DFT results

| Crystal | Symmetry | System | Theory | Remark | Calculated band gap [eV] | measured |
|---|---|---|---|---|---|---|
| ReMo2SSe5 | No. 8 | -2.4% (001) biaxial strain, out-of-plane dimension fixed | mBEEF | - | 0.00 | - |
| CrInScF6 | No. 5 | - | DFT-HSE06 | - | 4.11 | - |
| ScGaN2 | P3m1 | - | r2SCAN+rVV10 | - | 3.00 | - |
| CuTlTe2 | I-42d | - | rMS-RPBEl | - | 0.00 | CuTlTe2 (phase not stated): band gap = 0.9 eV |
| Ho2UN4 | Pbam | - | DFT-HSE06 | 4f levels left out | 2.32 | - |
| KGe2N3 | No. 36 | - | DFT-r2SCAN | - | 2.29 | - |
| TaBi3O7 | No. 20 | - | DFT-HSE06 | - | 3.40 | - |
| SrO2 | No. 62 | - | DD-RSH-CAM | - | 7.00 | - |
| BePd2 | No. 139 | - | DFT-r2SCAN | - | 0.00 | - |
| TlBaPuCl6 | P-31c | - | DFT-HSE06 | - | 3.59 | - |
| InBr | No. 63 | under biaxial strain of -4.5% in the (010) plane | DFT-r2SCAN | - | 1.02 | unstrained InBr (Cmcm): band gap = 2.13 eV (single crystal, 2 K, wavelength-modulated absorption) |
| C7H10AgClN2O4 | P-1 | - | r2SCAN+rVV10 | - | 2.93 | - |
| Zn2HgSeTe2 | No. 156 | - | DFT-PBEsol | - | 0.00 | - |
| Ni2ZnLu2 | No. 71 | under uniaxial strain of -1.5% in the [100] direction | DFT-HSE06 | - | 0.00 | - |
| Mn2DySi2 | No. 139 | - | DFT-r2SCAN | 4f levels left out | 0.00 | - |
| C10H4Bi2S2 | No. 14 | +2% (001) biaxial strain, out-of-plane dimension fixed | PBEsol+D3(BJ) | - | 0.00 | - |
| NbB3 | No. 166 | in the unit cell of MoB3 | DFT-PBEsol | - | 0.00 | - |
| 3R-MoTe2 | R3m | - | DFT (LDA) | - | 0.69 | MoTe2 (2H, P63/mmc): band gap = 0.88 eV (300 K, infrared measurement at ambient conditions) |
| Sr2CaMgCl8 | Pmmm | - | HSEsol | - | 5.76 | - |
| chalcopyrite AlCuS2 | - | under +6.75% shear between [100] and [001] | DFT-r2SCAN | - | 2.20 | unstrained AlCuS2 (chalcopyrite, I-42d): band gap = 3.49 eV (300 K, direct, electroreflectance) |
| BiInKCs | No. 160 | under 0.5 GPa pressure | DFT-PBEsol | - | 0.43 | - |
| SnNi2Y2 | No. 71 | - | DFT-HSE06 | - | 0.00 | - |
| Sn2TiZrO6 | No. 146 | - | DD-r2SCANH with spin-orbit coupling | - | 3.02 | - |
| Cu3TiS4 | No. 121 | - | DFT-HSE06 | - | 0.00 | - |
| Ta2MnMg3N6 | No. 12 | - | DFT-HSE06 | - | 0.72 | - |
| ZrSe3 | No. 11 | under biaxial strain of +3% in the (001) plane | r2SCAN+rVV10 | - | 0.87 | unstrained ZrSe3 (ZrSe3 type, P21/m): optical gap = 1.25 eV |
| Fe17Y2C2 | No. 12 | - | DFT-r2SCAN | - | 0.00 | - |
| UK2O4 | No. 139 | under biaxial strain of +1% in the (100) plane | DFT-HSE06 | - | 3.92 | - |
| V4Ag11KO16 | No. 61 | structure from r2SCAN relaxation | r2SCANh | - | 1.91 | - |
| AgBaSeF | No. 129 | - | DFT-HSE06 | - | 2.27 | - |
| BiAgTe2 | No. 122 | - | SCAN | - | 0.78 | BiAgTe2 (rocksalt (B1), Fm-3m): band gap = 0.3 eV |
| MoAs2 | No. 12 | under +4.5% shear between [001] and [010] | AM05 | - | 0.00 | unstrained MoAs2 (C2/m): band gap = 0 eV (a metal, no gap) |